DFT results

Calculations on NiVSi in P-62m with r2SCAN yield a largest atomic moment of 1.45 μB, a magnetisation of 0.00 T, a size of the spin polarisation at Fermi level of 0.00 % and a lead of parallel spins over the best other order of -47 meV per magnetic atom.

With r2SCAN, we obtain for Pt2Ru5Zr4Hf2 in P4/m (remark: the magnetic order is undecided) a largest atomic moment of 1.11 μB, a magnetisation of 0.00 T, a size of the spin polarisation at Fermi level of 0.00 % and a lead of parallel spins over the best other order of -1 meV per magnetic atom.

With r2SCAN, we obtain for MnNb4C4 in I4/m a largest atomic moment of 3.09 μB, a magnetisation of 0.00 T, a size of the spin polarisation at Fermi level of 0.00 % and a lead of parallel spins over the best other order of -30 meV per magnetic atom.

With r2SCAN+U+rVV10, we obtain for Bi2Fe2O5 in P-1 a largest atomic moment of 3.90 μB, a magnetisation of 0.00 T, a size of the spin polarisation at Fermi level of 0.00 % and a lead of parallel spins over the best other order of -142 meV per magnetic atom.

With r2SCAN+U, we obtain for MoGaNa2O4 in R-3m a largest atomic moment of 1.67 μB, a magnetisation of 0.00 T and a lead of parallel spins over the best other order of -305 meV per magnetic atom.

With r2SCAN+rVV10, we obtain for Cr3BS6 in R-3 a largest atomic moment of 2.62 μB, a magnetisation of 0.00 T and a lead of parallel spins over the best other order of -34.6 meV per magnetic atom.

In experiments on Sr3Fe2O7 (I4/mmm), the ordered moment is 3.58 μB (for Fe, give or take 0.11, the in-plane moment of an elliptical helix, smaller along c, at 10 K, by neutron diffraction, on a single crystal). Calculations on Sr3Fe2O7 in I4/mmm with r2SCAN (remark: the magnetic order is undecided) yield a largest atomic moment of 3.16 μB, a magnetisation of 0.00 T, a size of the spin polarisation at Fermi level of 0.00 % and a lead of parallel spins over the best other order of -1 meV per magnetic atom.

With r2SCAN, we obtain for CoYGe in P4/nmm a largest atomic moment of 1.40 μB, a magnetisation of 0.00 T, a size of the spin polarisation at Fermi level of 0.00 % and a lead of parallel spins over the best other order of -39 meV per magnetic atom.

Calculations on Fe7Li5O3F13 in P1 with r2SCAN+U (remark: the magnetic order is undecided) yield a largest atomic moment of 3.38 μB, a magnetisation of 0.44 T and a lead of parallel spins over the best other order of -40 meV per magnetic atom.

Calculations on Al2La2Ge in Cmcm with r2SCAN (remark: the magnetic order is undecided) yield a largest atomic moment of 0.19 μB, a magnetisation of 0.05 T, a size of the spin polarisation at Fermi level of 16 % and a lead of parallel spins over the best other order of 2 meV per magnetic atom.

Calculations on Ir3Cr2Ti in P4_2/mcm with r2SCAN yield a largest atomic moment of 2.67 μB, a magnetisation of 0.00 T and a size of the spin polarisation at Fermi level of 0.00 %.

With r2SCAN, we obtain for Mn2WB4 in Immm a largest atomic moment of 2.16 μB, a magnetisation of 0.82 T, a size of the spin polarisation at Fermi level of 29 % and a lead of parallel spins over the best other order of 19 meV per magnetic atom.

Calculations on Ni2MgCuO4 in I4/mcm with HSE06 yield a largest atomic moment of 1.68 μB, a magnetisation of 0.00 T and a lead of parallel spins over the best other order of -83 meV per magnetic atom.

Experiment gives FeS (P-62c) an ordered moment of 3.21 μB (for Fe). With r2SCAN+rVV10, we obtain for FeS in Cmc2_1 a largest atomic moment of 3.17 μB, a magnetisation of 0.00 T and a lead of parallel spins over the best other order of -248 meV per magnetic atom.

Calculations on MnLiK2H6 in Fm-3m with r2SCAN yield a largest atomic moment of 1.69 μB and a magnetisation of 0.20 T.

With r2SCAN, we obtain for Heusler Ni2FeSi in Fm-3m a largest atomic moment of 2.98 μB, a magnetisation of 0.00 T, a size of the spin polarisation at Fermi level of 0.00 % and a lead of parallel spins over the best other order of -9 meV per magnetic atom.

Calculations on Mn2CN3 in P-4m2 with r2SCAN+rVV10 yield a largest atomic moment of 3.39 μB, a magnetisation of 0.00 T, a size of the spin polarisation at Fermi level of 0.00 % and a lead of parallel spins over the best other order of -216 meV per magnetic atom.

With r2SCAN, we obtain for YFeRhSi2 in P4/nmm a largest atomic moment of 2.26 μB, a magnetisation of 0.00 T, a size of the spin polarisation at Fermi level of 0.00 % and a lead of parallel spins over the best other order of -10 meV per magnetic atom.

Calculations on Fe2Sb in P4/nmm with r2SCAN yield a largest atomic moment of 2.87 μB, a magnetisation of 0.00 T, a size of the spin polarisation at Fermi level of 0.00 % and a lead of parallel spins over the best other order of -17 meV per magnetic atom.

With r2SCAN+rVV10, we obtain for ZnCr2ZrSe6 in Pmc21 (remark: the magnetic order is undecided) a largest atomic moment of 2.90 μB, a magnetisation of 0.32 T and a lead of parallel spins over the best other order of 0.0 meV per magnetic atom.

With HSE06, we obtain for Cu7Sr2O9 in P4_2/mmc a largest atomic moment of 0.69 μB and a magnetisation of 0.11 T.

Calculations on LiGdSi2N4 in I-4 with HSE06 (remark: the magnetic order is undecided) yield a largest atomic moment of 6.90 μB, a magnetisation of 0.92 T and a lead of parallel spins over the best other order of 0.0 meV per magnetic atom.

With r2SCAN+rVV10, we obtain for CrNi2Te3 in P3m1 (remark: the magnetic order is undecided) a largest atomic moment of 3.23 μB, a magnetisation of 0.00 T, a size of the spin polarisation at Fermi level of 0.00 % and a lead of parallel spins over the best other order of -2 meV per magnetic atom.

Calculations on CuIrTi6 in P4mm with r2SCAN (remark: the magnetic order is undecided) yield a largest atomic moment of 0.47 μB, a magnetisation of 0.00 T, a size of the spin polarisation at Fermi level of 0.00 % and a lead of parallel spins over the best other order of -3 meV per magnetic atom.